First-principles data

Crystal; Symmetry; Method; Volume [Å³/atom]; observed
rhombohedral GaBN₂; R3m; PBEsol; 9; -
hexagonal VS₂ (vanadium disulfide); P6̄2c; r²SCAN+rVV10; 18; -
tetragonal YRh₂B₂; I4/mmm; r2SCAN; 14; -
CsGdHgSe3; Cmcm; r²SCAN+rVV10; 31; volume = 30.58 Å³/atom (153 K, diffraction)